Calculated properties

crystal & space group & system & experimental value & method & remark & result \\
\hline
BaS$_5$Sr$_4$ & I4/mmm & - & - & r2SCAN meta-GGA & - & conduction-band effective mass 0.45 m0 \\
Cl$_3$InK$_2$ & Pmmn & - & - & r2SCAN+rVV10 & - & magnitude of C$_Q$(In) 163 MHz; position of the highest-frequency peak in the indium NQR spectrum 27.2 MHz \\
AlNi$_2$Sc(110) slab & Fm$\bar{3}$m & AlNi2Sc-terminated, with AlNi2Sc beneath & - & r2SCAN meta-GGA & - & surface energy γ 1.62 J/m^2 \\
I$_8$Li$_2$ScY & C2/m & - & - & optB88-vdW & doubtful & conduction-band effective mass 1.10 m0 \\
SmAg(C2O4)(SO4)·2H2O & P2_1/c & - & - & r2SCAN+rVV10 shifted to the HSE06 gap & - & long-wavelength refractive index 1.70; high-frequency dielectric constant ε$_∞$ 2.90; refractive index n (λ = 589 nm) 1.72; double refraction at long wavelengths 0.051; refractive-index anisotropy at 589 nm 0.057; Abbe no. 48 \\
Ti2TaPd3 & Cmmm & - & - & r2SCAN meta-GGA & - & mean Bader atomic volume of titanium 10.6 Å³; mean Bader atomic volume of tantalum 15.7 Å³; mean Bader atomic volume of palladium 18.9 Å³ \\
CuGe$_4$O$_{12}$Yb$_2$ & P$\bar{1}$ & - & - & r2SCAN+U & - & calculated minimum direct energy gap 0.97 eV; calculated fundamental gap including spin–orbit effects 0.81 eV \\
In4Co4BiSb3 & P-43m & - & - & DFT (PBEsol) & without LO-TO splitting & highest phonon wavenumber at q = 0 (without LO–TO splitting) 200 cm-1 \\
In4GaSb5 & I-4 & +6.75% shear strain between [001] and [100] & - & DFT (PBEsol) & - & mean nearest-neighbour distance 2.727 Å; distance from indium to the closest atom in its first coordination shell 2.792 Å; maximum first-shell bond length around indium 2.854 Å \\
HgMg$_2$S$_4$Zn & P3m1 & - & - & r2SCAN+D3(BJ) & - & cell volume per atom 22.3 Å3/atom \\
C$_{17}$H$_{14}$CuN$_5$S & P$\bar{1}$ & - & - & HSE06 hybrid DFT & - & calculated band gap 2.84 eV \\
Y3NbN4 & Cmmm & - & - & vdW-DF3-opt1 & - & cell volume per atom 13.1 Å3/atom \\
O$_3$Sc$_2$ & Ia$\bar{3}$ & interstitial Ru diffusion, bixbyite, charge state +1, unpaired electrons: 1 & - & r2SCAN meta-GGA & - & 3D migration energy barrier E$_m$ 1.97 eV \\
F$_4$Xe & P2$_1$/c & - & - & r2SCAN+rVV10 & - & atomisation energy per atom including spin-orbit effects 1.49 eV per atom \\
AlLi$_4$O$_6$Os & C2 & - & - & r2SCAN meta-GGA & - & electron DOS effective mass 17 m0; 300 K effective density of conduction-band states N$_C$ 1.8e+21 per cm³; separation between the lowest conduction band and the next one of the same spin 0.03 eV; m$_h$* 5.1 m0; effective hole mass for density of states calculations 5.3 m0; effective density of states in the valence band at 300 K 3e+20 per cm³ \\
InSb & - & -1% uniaxial strain along [110] & unstrained InSb (zinc blende, F-43m): band gap 0.24 eV & HISS & - & calculated smallest direct gap 0.730 eV; strain-induced change in total energy 0.797 meV per atom; uniaxial stress (tension positive) -0.742 GPa \\